Computed values

According to DFT (r2SCAN), scandium dihydrogen phosphate (R3c, No. 161) has a one-dimensional r.m.s. amplitude of vibration of scandium atoms at 298 K of 0.083 Å, a one-dimensional r.m.s. amplitude of vibration of hydrogen atoms at 298 K of 0.205 Å, a one-dimensional r.m.s. amplitude of vibration of phosphorus atoms at 298 K of 0.108 Å and a one-dimensional r.m.s. amplitude of vibration of oxygen atoms at 298 K of 0.155 Å.
At the DFT (r2SCAN) level, the (001) surface of BaSr15 (P4/mmm) (ending in 2 Sr over BaSr) shows a WF of 2.51 eV.
According to DFT (r2SCAN), Ba2Pd4AgGe3 (P-4m2, No. 115) has a Vzz(Ba) of -2.45 ×10²¹ V/m², a η of the EFG at Ba of 0.76, an absolute value of eQV_zz/h at the barium nucleus of 14.0 MHz, a frequency of the uppermost Ba NQR line of 7.62 MHz, a Vzz(Ag) of 5.89 ×10²¹ V/m² and a η of the EFG at Ag of 0.00.
At the DFT (r2SCAN) level, LaPtGe3 (I4mm, No. 107) shows a η of the EFG at La of 0.00.
According to r²SCAN+U, MnGeF6 (Fm-3m, No. 225) has a molecular-field ordering temperature of 11 K, a Curie–Weiss temperature of -33 K, a spin-wave bandwidth of 2.2 meV and a maximum magnon velocity of 1.3 km/s.
According to DFT (r2SCAN), Ba3ZnTe2O9 (P-3m1) has an Im ε_inter at ħω = 0.5 eV of 12, an Im ε_inter at ħω = 0.75 eV of 13, an Im ε_inter at ħω = 1 eV of 12, an Im ε_inter at ħω = 1.25 eV of 7.9, an Im ε_inter at ħω = 1.5 eV of 3.0 and an Im ε_inter at ħω = 2 eV of 1.8.
At the r²SCAN with HSE06 band edges level, the TiNi3/Si(001) interface (remark: this method failed its lab check) shows a ΦBn of 0.38 eV and a ΦBp of 0.74 eV.
According to DFT (PBEsol), Pb7S3Se3Te (R3m) (+2% biaxial strain in the (0001) plane) (remark: doubtful: the gap is so narrow that the bands may be crossed or inverted) has a calculated direct band gap of 0.290 eV.
At the HSE06 + spin-orbit coupling level, electrons in the conduction band of Sr3Rh8B6 (Fmmm, No. 69) shows a Seebeck coefficient at 300 K and a carrier concentration of 1e+18 cm⁻³ of 4 μV K⁻¹, a Seebeck coefficient at 300 K and a carrier concentration of 1e+19 cm⁻³ of 4 μV K⁻¹, a Seebeck coefficient at 300 K and a carrier concentration of 1e+20 cm⁻³ of 5 μV K⁻¹ and a Seebeck coefficient at 300 K and a carrier concentration of 1e+21 cm⁻³ of 4 μV K⁻¹.
According to hybrid DFT (HSE06), ScHO (F-43m, No. 216) has a calculated VBM–CBM gap of 4.32 eV.
At the r²SCAN and r²SCAN+rVV10 level, Bi2O2(TeO3) (Aem2) shows a maximum Pockels coefficient r_max of 2.91 pm/V, a (n³r)_max of 32.7 pm/V and a largest n³r divided by the dielectric constant along the field of 1.36 pm/V.
According to r²SCAN+U, Cu2MnAsO6 (P1, No. 1) has a Curie–Weiss temperature of -8.8 K.
According to DFT (r2SCAN), Nb5Mo4Al (P4/mmm, No. 123) has a mean Nb Bader volume of 15.7 Å³, a mean Mo Bader volume of 18.5 Å³ and a mean Al Bader volume of 14.5 Å³.
According to DFT (r2SCAN), SrHfN2 (P4/nmm, No. 129) has a mean atomic volume of 16.7 Å³/atom.
In the lab, CuCrSnSe4 (cubic, Fd-3m) shows a band gap of 0.5 eV. At the hybrid DFT (HSE06) level, CuCrSnSe4 (Imma) shows a calculated VBM–CBM gap of 0.56 eV.
According to r²SCAN with HSE06 band edges, a Se vacancy (V(Se)) in Ta2Pd3Se8 (Pbam, No. 55) (4h position, fractional coordinates 0.07, 0.38, 0.5, optimal growth conditions for forming this defect) (remark: further charges may be stable) has a defect formation enthalpy with the Fermi energy at midgap of 1.33 eV.
According to r²SCAN with HSE06 band edges, a vanadium interstitial in vanadium pentoxide (Cc, No. 9) (at the chemical potential limit most favorable to the defect) has a formation energy at the VBM for charge state +5 of -10.04 eV and a formation energy at the VBM for charge state +3 of -6.41 eV.
At the r²SCAN+SOC level, Sn3Pb5O12 (P1, No. 1) (-0.5% biaxial strain parallel to (001)) shows a calculated direct band gap of 1.215 eV.
At the hybrid DFT (HSE06) level, AlB2-type magnesium diboride (remark: the same as without the splitting, since it is a metal in HSE06) shows a NAC-corrected ω_max at Γ of 736 cm⁻¹.
In the lab, LiCrGe2O6 (P21/c) shows an ordered moment of 2.33 μB (monoclinic pyroxene, low-temperature, powder, for Cr, neutron diffraction). At the vdW-DF3-opt2 level, clinopyroxene LiCrGe2O6 (P2_1/c, No. 14) shows a spin moment of chromium of 2.30 μ_B.
At the DFT (r2SCAN) level, HfB2 on diamond(110) shows an interface energy E_int of 5.07 J m-2.
According to DFT (r2SCAN), MnAu8Al2 (P-1, No. 2) has a B0 of 128 GPa.
According to rVV10, Sn2GeSSe5 (P3m1, No. 156) (+1.8% shear, axes [11-20] and [1-100]) has a softest optical mode frequency at q = 0 (negative if unstable) of 18.45 cm⁻¹.
At the hybrid DFT (HSE06) level, Rb2CdU2Se6 (C2/m, No. 12) shows a calculated Eg^dir of 2.27 eV.